With hybrid DFT (HSE06), we obtain for trigonal WMoTe₃Se (space group P3m1, trigonal) a calculated minimum direct energy gap of 0.36 eV, a bandgap calculated with spin–orbit coupling (SOC) of 0.08 eV and a calculated minimum direct band gap with spin-orbit coupling of 0.08 eV.
With DFT (r2SCAN), we obtain for hexagonal Ti₃C₂S (space group P6₃/mmc, hexagonal) a Ti–C nearest-neighbor distance of 2.11 Å and a Ti–S nearest-neighbor distance of 2.51 Å.
Calculations on CdI2-type silicon disulfide (space group P-3m1, trigonal) (orbitals: S Si) with r2SCAN+D3 yield an area-normalized exfoliation energy of 20.2 meV/Å², a relative S-s weight at the valence band edge of the isolated layer of 0.00 %, a proportion of sulfur p states at the top of the valence band of a free-standing single layer of 93 %, a relative Si-s weight at the valence band edge of the isolated layer of 0.00 %, a proportion of silicon p states at the top of the valence band of a free-standing single layer of 4 % and a S s contribution to the monolayer conduction band minimum of 2 %.
With DFT (r2SCAN), we obtain for a disordered solid solution of Sc₃.₈₇₅As₀.₁₂₅C₃ (space group I-43d, cubic) a mixing enthalpy of -8.4 meV per atom, a regular-solution interaction parameter of -0.485 eV per shared site, a density of 3.91 g cm⁻³ and an excess volume relative to Vegard's law of -0.3 %.
With DFT (r2SCAN), we obtain for CaLa5Zn4 (space group P4/mmm) a Ca 3d PDOS at EF (states/eV/Ca atom) of 0.35, a La 5d PDOS at EF (states/eV/La atom) of 1.31, a La 4f PDOS at EF (states/eV/La atom) of 0.11 and a Zn 3d PDOS at EF (states/eV/Zn atom) of 0.018.
Calculations on Ta2Nb2Mn (space group I4/mmm) with DFT (r2SCAN) yield a Nb quadrupolar coupling constant CQ (absolute value) of 18.2 MHz, a highest pure quadrupole resonance frequency of niobium of 3.03 MHz, a principal EFG component Vzz at the Mn site of -3.45 ×10²¹ V/m², an electric field gradient asymmetry η at the manganese nucleus of 0.00, a Mn quadrupolar coupling constant CQ (absolute value) of 27.5 MHz and a highest pure quadrupole resonance frequency of manganese of 8.26 MHz.
Calculations on Ru and Sr on each other's sites in Sr3Ru2O7 (space group I4/mmm) (charge: 0) with DFT (r2SCAN) yield an antisite pair formation energy (nearby sites) of 5.25 eV.
With GW (G0W0 from PBE), we obtain for rhombohedral Ba₂BiTaO₆ (space group R-3, rhombohedral) (at 12 GPa) a calculated smallest direct gap of 3.182 eV. When Ba2BiTaO6 (R-3) is measured, the band gap is 3.2 eV (film, 40 nm, optical absorption).
Calculations on Ba2Pd2Bi3 (space group Cmcm) with r2SCAN+rVV10 yield an average volume per atom of 29 Å3/atom.
Calculations on a Si_{V} center in ilmenite-type CuVO₃ (space group R-3, rhombohedral) (in the growth that favours it most) with r2SCAN with HSE06 band edges yield an E_form (EF at midgap) of 1.49 eV.
With DFT (r2SCAN), we obtain for La2RuRh4B4 (space group Fmmm) a σ_abs/V for a small spherical nanoparticle in water at λ = 400–700 nm of 14 μm²/μm³ and a σ_abs/V for a small spherical nanoparticle in water at λ = 700–1350 nm of 4.2 μm²/μm³.
With DFT (r2SCAN), we obtain for monoclinic YTiO₃F (space group C2/m, monoclinic) (at 300 K) a phonon frequency below which 50% of the heat is carried of 61 cm-1 and a phonon frequency below which 90% of the heat is carried of 319 cm-1.
With DFT (r2SCAN), we obtain for tetragonal BaW₂P₂ (space group I4/mmm, tetragonal) a real dielectric function ε1(633 nm) of 11 and an imaginary permittivity ε″ at 633 nm of 15.
With r2SCAN+rVV10, we obtain for glassy As₀.₂₅S₀.₇₅ (remark: a learned potential made the glass) a high-frequency dielectric constant of 5.27 and an ε(0) of 6.65.
Calculations on half-Heusler MnPtSn (space group F-43m, cubic) with DFT (r2SCAN) yield a σ_abs/V for a small spherical nanoparticle in water at λ = 400–700 nm of 23 μm²/μm³ and a σ_abs/V for a small spherical nanoparticle in water at λ = 700–1350 nm of 7.9 μm²/μm³.
With DFT (r2SCAN), we obtain for monoclinic BaAlTaO₅ (space group C2/c, monoclinic) a ΔE(VB1–VB2) of 0.07 eV.